| formula | space group | case | theory | remark | estimated photon energy of 5d → 4f emission from trivalent cerium [eV] |
|---|---|---|---|---|---|
| K2LiLuH6 | Fm-3m | - | an estimate of Ce³⁺'s light (PBEsol ΔSCF and a learned potential's force constants, scaled to measurement) | in a strongly distorted host | 1.47 |
| N-melilite (Y2Si3O3N4) | - | - | an estimate of Ce³⁺'s light (r²SCAN+U ΔSCF and a learned potential's force constants, scaled to measurement) | - | 2.60 |
| Ca2SiS4 | Pnma | site: Ca1 | an estimate of Ce³⁺'s light (r²SCAN+U ΔSCF and a learned potential's force constants, scaled to measurement) | - | 2.33 |
| Ba2LuSi2O2Se4F3 | P4/mmm | - | an estimate of Ce³⁺'s light (PBEsol ΔSCF and a learned potential's force constants, scaled to measurement) | - | 2.44 |